Au3 Bi2 Cs2 Rb1 in R-3m by HSE06 -> calculated energy gap 1.52 eV
Ru1 V3 Zr2 in P6₃/mmc by r2SCAN -> volume per atom 16.5 Å³ per atom
Co1 Ga1 Mo1 in I4mm by r2SCAN (remark: metallic, and in good metals electrons carry most of the heat) -> B/G 1.97, longitudinal sound velocity 5.81 km s⁻¹, transverse acoustic velocity 3.20 km s⁻¹, mean sound velocity vm 3.57 km s⁻¹, characteristic Debye temperature Θ 450 K, minimum lattice thermal conductivity κ_min 1.2 W m-1 K-1
Bi1 Br6 Pb1 Rb1 in P-31c by r2SCAN+rVV10 shifted to the HSE06 gap -> refractive index at 589 nm (E ⊥ c) 2.11, refractive index along the c axis at 589 nm 2.09
Ba1 N6 Zr4 in P2₁/m, (001) facet by r2SCAN -> surface ionization potential (IP) 1.46 eV
Cu1 H12 N2 O6 Sn1 in P-1 by r2SCAN+U+rVV10 -> volume per atom 7.5 Å³ per atom [experiment: volume 7.88 Å³/atom (diffraction)]
Nb1 Rh1 Ta6 in Amm2 by r2SCAN -> bulk modulus B 213 GPa
LaIrInGa4 in P4/mmm by r2SCAN -> volume per atom 20.3 Å³ per atom
MnIr5Al4 in P4/mmm by r2SCAN -> shear elastic modulus 134 GPa, Young's modulus 339 GPa, Poisson ratio 0.27, crystal density 13.8 g cm⁻³, bulk modulus −V(∂P/∂V) 243 GPa, elastic anisotropy index Aᵁ 0.04
melt-quenched amorphous 25Ga₂O₃–33.3SnO₂–13.9In₂O₃–27.8ZnO (mol%) by r2SCAN+rVV10 (remark: a learned potential made the glass; this method failed its lab check; its conductivities tend to be low) -> Allen-Feldman thermal conductivity at room temperature 0.795 W m-1 K-1, 300 K thermal diffusivity 0.315 mm²/s
Mo2 Si3 Ta2 W1 in Ibam by r2SCAN -> Fermi-level DOS projected onto Ta 5d orbitals (per eV per Ta atom) 0.54, Fermi-level DOS projected onto W 5d orbitals (per eV per W atom) 0.48, Fermi-level DOS projected onto Mo 4d orbitals (per eV per Mo atom) 0.67, Fermi-level DOS projected onto Si 3p orbitals (per eV per Si atom) 0.088
MoO₃/TeO₂ van der Waals heterostructure by r2SCAN+rVV10 (remark: unreliable, as it has next to no gap) -> interlayer adhesion energy 11.5 meV/Å², interlayer spacing 2.64 Å, interface dipole energy 1.02 eV
Al1 Cu1 La2 in P2₁/m by r2SCAN -> reflectivity for light of wavelength 450 nm 56 %, reflectivity for light of wavelength 550 nm 60 %, reflectivity for light of wavelength 633 nm 61 %, reflectivity for light of wavelength 650 nm 61 %
Ca1 Mg1 O6 Te2 in C2/c by r2SCAN -> average Ca vibrational frequency ωav 222 1/cm, average Mg vibrational frequency ωav 326 1/cm, average Te vibrational frequency ωav 173 1/cm, average O vibrational frequency ωav 410 1/cm
B1 C1 Rh6 Y2 in Fm-3m by HISS -> N(E) within ~0.2 eV of EF 0.335 states/eV per atom
Au2 Ce1 In4 in Pnma by r2SCAN -> magnitude of the Ce spin magnetic moment with spin-orbit coupling 1.04 μ_B, total spin magnetic moment with spin-orbit coupling 0.52 μB per formula unit
Ba2 O6 Te1 Zn1 in Fm-3m, (110) facet, outermost layer 2 O, subsurface Ba₂ZnTeO₂, from the bulk band edges by HSE06 -> surface EA 4.73 eV
TiPtSn(100) (F-43m)/Cu₂ZnGeTe₄(001) (I-4) heterojunction by r2SCAN+rVV10 with HSE06 band edges -> VBO (TiPtSn − Cu₂ZnGeTe₄) 0.0530 eV, CBO (TiPtSn − Cu₂ZnGeTe₄) 0.869 eV
Ag3 Sc3 Se8 Ti1 in R-3m by r2SCAN -> stiffness coefficient c11 111 GPa, stiffness coefficient c12 37.1 GPa, stiffness coefficient c13 41.1 GPa, stiffness coefficient c33 77.9 GPa, stiffness coefficient c44 5.4 GPa, stiffness coefficient c14 -3.7 GPa
Pt1 S2 Se2 Sn1 in C2/m, sheet, 2 layers thick by rSCAN -> surface EA 5.05 eV
Pd2Ni2AgIn5 in P3m1, (11-20) surface, 4.4 Å film by MACE-MPA-0 (machine-learned potential) -> surface energy σ 0.76 J/m2
C4 Sc1 Zr3 in Pm-3m by r2SCAN -> magnetization M 0.00 μB per atom
Ge2 Pd2 Sm1 in I4/mmm by r2SCAN -> average Sm vibrational frequency ωav 90 1/cm, average Pd vibrational frequency ωav 115 1/cm, average Ge vibrational frequency ωav 172 1/cm
Bi1 Br1 Ca1 S2 in C2/m by PET-MAD-S 1.6+D3(BJ) (machine-learned potential) (remark: without LO-TO splitting) -> top zone-centre optical mode 296 1/cm
Tm₂O₂S(0001) (P-3m1)/SrS₂(100) (I4/mcm) heterojunction by r2SCAN+rVV10 with HSE06 band edges (remark: 4f levels left out) -> VBO (Tm₂O₂S − SrS₂) -1.38 eV, CBO (Tm₂O₂S − SrS₂) 0.378 eV
rutile TiO2 in P42/mnm, Co on Ti's site by r2SCAN with HSE06 band edges -> (+/0) charge transition level above the VBM 0.56 eV, (+/0) charge transition level below the CBM 2.83 eV, (0/-) charge transition level above the VBM 0.97 eV, (0/-) charge transition level below the CBM 2.41 eV, (-/2-) charge transition level above the VBM 1.86 eV, (-/2-) charge transition level below the CBM 1.53 eV
SrBi2Nb2O9 in Cmc21, on the r2SCAN structure by r2SCAN with its own U and V -> calculated energy gap 3.59 eV [experiment: band gap 3.43 eV (powder, UV-visible absorption edge)]
Br6 K1 Rb1 U1 in P-31c by r2SCAN+U -> mh (∥ ab) 43 m0, mh* (∥ c) 44 m0
ZrTi2In in P4/mmm by r2SCAN -> electronic DOS at the Fermi energy 0.70 per eV per atom
As1 Cr2 Na2 Se6 in C2/m by HSE06 -> calculated smallest direct band-gap energy Eg,dir 0.94 eV
Cl6 F1 Fe1 Na4 in F-43m by r2SCAN+SOC -> MAE/V -0.0073 MJ/m³, E_MCA -0.015 meV per magnetic atom
potassium trifluorostannate(II) (KSnF₃) in R-3 by r2SCAN -> reciprocal of the direction-averaged inverse hole effective mass 2.354 m0